Calculated properties

Compound, Space group, System, Theory, Volume [Å³ per atom], observed
antimony(III) fluoride, P212121, -, r²SCAN, 16.2, SbF3 (Ama2): volume = 16.76 Å³/atom (diffraction)
Ge4SSn2Te5, Pm, -, GGA-PBEsol, 27.2, -
AgCoCu4Sn2, Pmm2, "(010) biaxial strain, ε = +1%", SevenNet-l3i5 (machine-learned potential), 15.0, -
MoS4Se2V2, P3m1, -, r²SCAN+rVV10, 19.2, -
manganese monoxide, R-3m, "(0001) biaxial strain, ε = -3.6%", LDA+U, 10.0, unstrained MnO (Fm-3m): volume = 10.97 Å³/atom (diffraction)
C12H12N4O4Zn, P-1, -, r²SCAN+rVV10, 9.9, -
SrCu2TiS4, P3121, -, HSE06, 21.4, -
CH4N2Se, Pmc21, -, r²SCAN+D3(BJ), 11.6, -
PPbRb, P3m1, -, r²SCAN+rVV10, 32.8, -
Ga4AsPSb2, I-4, +0.5% uniaxial strain along [100], PET-OMAD-S (machine-learned potential), 24.6, -
AuBrCa2O2, R-3m, -, MACE-MPA-0 (machine-learned potential), 20.4, -
LaY5Sb6, C2/m, -, PET-MAD-S 1.6 (machine-learned potential), 30.7, -